First-principles data

compound & symmetry & theory & average volume per atom [Å^3/atom] & experimental value \\
\hline
YPtSi & P-6m2, no. 187 & r2SCAN meta-GGA & 19.9 & - \\
PtCoAl4 & I422, no. 97 & MACE-MPA-0 (machine-learned potential) & 15.1 & - \\
TlPb3PrTe5 & R3m, no. 160 & r2SCAN meta-GGA & 36.6 & - \\
Pd2Hg & I4/mmm, no. 139 & r2SCAN+rVV10 & 16.4 & - \\
Fr2CeI4Br2 & C2/m, no. 12 & r2SCAN+rVV10 & 43.5 & - \\
Fe(OH)Br & C2/m, no. 12 & r2SCAN+U+rVV10 & 14.7 & - \\
Sb2OF4 & Imm2, no. 44 & r2SCAN+D3 & 20.2 & - \\
Ag2HgI4 & P-42m, no. 111 & DFT-LDA & 32.8 & volume 36.41 Å³/atom (diffraction) \\